Calculations on La3Te2O [C2/m] with BEEF-vdW yield an average volume per atom of 28.0 A^3/atom. With DFT (r2SCAN), we obtain for melt-quenched amorphous Fe–Ni–B (60 at.% Fe, 12 at.% Ni and 28 at.% B) (remark: a learned potential made the glass) a harmonic cV at 500 K of 0.531 J/g·K and a harmonic cV at 600 K of 0.543 J/g·K. Calculations on V4WCr3 [Pmmm] with DFT (r2SCAN) yield a DOS at EF of 0.89 per eV per atom. With DFT (r2SCAN), we obtain for BaHOBr [P6_3mc] a me* of 0.38 mₑ. Calculations on CaMg5Ag2 [Immm] with DFT (r2SCAN) yield a color coordinate L* of 91, an a* (CIELAB colour) of 1, a yellowness (b*) of 1 and a chroma C* of 2. With DFT (r2SCAN), we obtain for CuRh2Se4 [Fd-3m] a color coordinate L* of 72, an a* (CIELAB colour) of 1, a yellowness (b*) of -9 and a chroma C* of 9. Calculations on In4Al2N5P [P3m1] with DFT (PBEsol) yield an E_form of -0.28 eV per atom. With DFT (r2SCAN), we obtain for RaReO4 [I41/a] an in-plane (ab) electron effective mass of 3.7 mₑ and a me*[001] of 18 mₑ. With r²SCAN+SOC, we obtain for CaNi4In [F-43m] a m_orb(Ni) for M ∥ a of 0.016 μB. Calculations on Sn on Bi's site in Bi6Ti3TeO18 [P1] (site 1a at 0 0 0, in the growth that favours it most) with r²SCAN with HSE06 band edges yield a defect formation energy with EF halfway between the VBM and CBM of 1.85 eV. Calculations on Ti2V3Si4 [P2_1/c] with DFT (r2SCAN) yield a reflectance at 450 nm of 45 %, a reflectance at 550 nm of 48 %, a reflectance at 633 nm of 51 % and a reflectance at 650 nm of 51 %. Calculations on VF3·2H2O [P2_1/c] with r²SCAN+U+rVV10 yield a largest local spin moment inside an integration sphere of 1.51 μB, an average spin splitting within 1 eV below the valence band maximum of 0.004 eV and a mean spin splitting ⟨ΔEs⟩ of the empty bands (lowest 1 eV) of 0.00 eV. With PBE+D3, we obtain for wurtzite gallium mononitride [P6_3mc] a compression modulus of 181 GPa. In experiments on GaN (P63mc), the bulk modulus is 210 GPa (isotropic average of measured elastic constants). Calculations on a substitutional La impurity at the Ca site (La_{Ca}) in ordered CaSe0.2S0.8 [C2/m] (2a site at (0, 0, 0)) with r²SCAN with HSE06 band edges yield a transition level ε(+/0) measured from the VBM of 3.18 eV and a donor ionization energy (+/0) of 0.05 eV. With DFT (r2SCAN), we obtain for TaCo47Ga16 [Fmm2] a rigidity modulus of 88 GPa and a Young's modulus of 227 GPa. Calculations on LaAu8Zn4 [I4/mmm] with DFT (r2SCAN) yield a real part of the relative permittivity at 633 nm of -18 and an Im(ε) at 633 nm of 14. With r²SCAN+rVV10 shifted to the HSE06 gap, we obtain for Rb5CuP2 [P63/mmc] an ordinary index no at 589 nm (E ⊥ c) of 2.84 and a refractive index along the c axis at 589 nm of 3.98. Calculations on BaIn2TiF8 [P2/m] with r²SCAN+U yield a size of the In NMR quadrupolar coupling CQ of 140 MHz, a highest NQR transition frequency for In of 23.0 MHz, a Ti-site Vzz of -5.21 ×10²¹ V/m², an EFG asymmetry parameter η at the Ti site of 0.80, a size of the Ti NMR quadrupolar coupling CQ of 31.1 MHz and a highest NQR transition frequency for Ti of 6.22 MHz. With DFT (r2SCAN), we obtain for the PtSn2/GaN(0001) interface an interfacial energy σ of 1.52 J/m2. Calculations on nickelous sulfate (NiSO4) [Cmcm] with r²SCAN+U shifted to the HSE06 gap yield a direct absorption edge (α = 1 μm⁻¹) of 5.39 eV, a calculated excess of the optical onset over the energy gap of 0.37 eV, a direct absorption edge (α = 10 μm⁻¹) of 5.87 eV, an optical absorption coefficient for vertical transitions at a wavelength of 589 nm of 0.00 per μm and an ideal PCE at 0.5 μm absorber thickness (direct transitions only) of 0.0 %. Calculations on C12H15N2O4Re [P-1] with r²SCAN+rVV10 yield an electron occupation of the 2p subshell per nitrogen atom of 3.1, a centre of gravity of the occupied N 2p states with respect to the top of the valence band of -5.67 eV, an electron occupation of the 1s subshell per hydrogen atom of 0.7, a centre of gravity of the occupied H 1s states with respect to the top of the valence band of -5.24 eV, an electron occupation of the 5d subshell per rhenium atom of 3.9 and a centre of gravity of the occupied Re 5d states with respect to the top of the valence band of -4.76 eV. With r²SCAN+D3(BJ), we obtain for the (101) Zr2Ta2Rh surface [I4/mmm] (13.0 Å thick film) an electronic DOS in a window of about ±0.2 eV centered on the Fermi energy of 0.903 states/eV per atom. With DFT (r2SCAN), we obtain for EuBi2O4Cl [P4/mmm] (600 K) a 50% thermal conductivity accumulation frequency at 100 nm grain size of 70 1/cm and a 90% thermal conductivity accumulation frequency at 100 nm grain size of 337 1/cm. With DFT (r2SCAN), we obtain for PdAl4Ge [I4_1/amd] a Pd-site Vzz of 0.27 ×10²¹ V/m², an EFG asymmetry parameter η at the Pd site of 0.00, a size of the Pd NMR quadrupolar coupling CQ of 4.35 MHz, a highest NQR transition frequency for Pd of 1.30 MHz, an Al-site Vzz of -2.90 ×10²¹ V/m² and an EFG asymmetry parameter η at the Al site of 0.62.